DFT results

Within PBE+D3(BJ), NaCl-type AgI is found to have a static dielectric constant ε_0 of 16.3. In the lab, AgI (sphalerite, F-43m) shows a static permittivity of 10.
Within PBEsol on HSE06 bands with spin–orbit coupling, InScN2 [No. 156] (remark: doubtful) is found to have a μ_h along c at 300 K of 0.236 cm² V⁻¹ s⁻¹.
CrB-type TaB was studied in PBEsol, where its average DOS within approximately ±0.2 eV of the Fermi level equals 0.205 states/eV per atom, its mean carrier speed at the Fermi energy equals 6.678 10⁵ m/s, its free-carrier plasma energy averaged over all directions equals 5.153 eV and its orientationally averaged ρλ figure of merit equals 13.92 10⁻¹⁶ Ω m².
Within PBE, C54 TiSi2 [No. 70] is found to have an average DOS within approximately ±0.2 eV of the Fermi level of 0.373 states/eV per atom.
Within r2SCAN, Lu2MgSn2 [No. 139] is found to have a total magnetic moment per atom of 0.00 Bohr magnetons per atom.
Within r2SCAN, Th3Rh2SnSb2 [No. 156] is found to have a B_0 of 93 GPa.
CrP2 [Pnnm] (no spin) was studied in r2SCAN, where its formation energy per atom equals -0.13 eV per atom.
K2CrO3 [Cmc21] was studied in r2SCAN, where its transport spin polarization for the optimal current direction equals 0.0 %, its largest altermagnetic band splitting equals 0.00 eV, its average altermagnetic spin splitting equals 0.000 eV and its energy of the lowest non-altermagnetic order relative to the lowest altermagnetic order equals -36.5 meV per magnetic atom.
A15 Zr3Au was studied in PBE, where its volume per atom equals 21.1 Å³ per atom. In the lab, Zr3Au (Pm-3n) shows a volume of 20.64 Å³/atom (diffraction).
BaB2S4 [Cccm] (temperature: 300) was studied in Boltzmann equation in PET-MAD, on a structure that the potential relaxed and DFT didn't, where its proportion of lattice thermal conductivity due to interband phonon tunnelling at 300 K (Boltzmann transport, machine-learned interatomic potential) equals 2 %, its relative weight of the four-phonon channel in the scattering of phonons that carry heat, from MLIP-based Boltzmann transport at 300 K equals 4 % and its phonon mean-free-path at a normalised accumulated thermal conductivity of 0.5 at 300 K (Peierls–Boltzmann equation, ML interatomic potential) equals 22.4 nm.
Li2ZrN2 [P-3m1] was studied in r2SCAN, where its volume per atom equals 10.1 Å³ per atom.
RbZn4As3 [No. 166] was studied in r2SCAN+rVV10, where its shear modulus of elasticity equals 30 GPa and its E equals 75 GPa.
RbReF5 [C2/m] was studied in r2SCAN, where its max. atomic moment equals 1.41 Bohr magnetons, its saturation magnetisation μ_0M_s equals 0.00 T and its energy change from FM to the most stable non-FM ordering equals -66 meV per magnetic atom.
Within B3LYP, nitrogen replacing oxygen (N_O) (3-fold site) in ScHO2 [No. 36] (25% N doping) is found to have a calculated widest DOS gap near the Fermi level E_F of 2.560 eV, a calculated HOMO-LUMO energy gap ΔE_HL of 2.118 eV, a net spin magnetic moment per cell of 1 Bohr magnetons and a largest single-site spin moment (m_max) of 0.234 Bohr magnetons.
Within r2SCAN, SrMg2MnH8 [No. 164] is found to have a formation energy per atom of -0.36 eV per atom.
CoPtRh2O6 [No. 65] was studied in r2SCAN+U, where its total magnetic moment per atom equals 0.14 Bohr magnetons per atom.
NaHg3O3Cl [No. 148] was studied in r2SCAN+rVV10, where its volume per atom equals 18.7 Å³ per atom.
Within HSE06, KLaSnSe3 [Pnma] is found to have a calculated lowest direct bandgap of 1.35 eV, a calculated band gap including spin-orbit coupling of 1.31 eV, a mass density of 4.59 g cm⁻³ and a formation energy ΔE_cp relative to the most competing phases of 12 meV atom⁻¹.
rock-salt SrS was studied in GW (G0W0 from PBE), where its calculated band gap equals 3.89 eV. Measurements on SrS (Fm-3m) find a band gap of 4.1 eV.
TlFeO2 [No. 122] was studied in r2SCAN, averaged at 300 K, where its average effective mass of holes equals 2.01 m_0.
Within LDA, L10 PtZn [P4/mmm] (at 7.5 GPa) (remark: without LO-TO splitting) is found to have a highest optical phonon frequency at Γ of 229 1/cm.
Within AMSET in r2SCAN with spin-orbit coupling, Na2ThSb2 [No. 164] (temperature: 600, carriers: holes, doping: 19) is found to have an AMSET-predicted Seebeck coefficient α at n_h = 10¹⁹ cm⁻³ and T = 600 K of 417 μV K⁻¹.
Within LDA, OsC2 [Pmmn] is found to have an average DOS within approximately ±0.4 eV of the Fermi level of 0.315 states/eV per atom.
Cu3Ir4O12 [No. 204] was studied in r2SCAN, where its mass density equals 9.55 g cm⁻³, its E_coh per atom equals 4.70 eV per atom and its DOS at E_F equals 0.69 per eV per atom.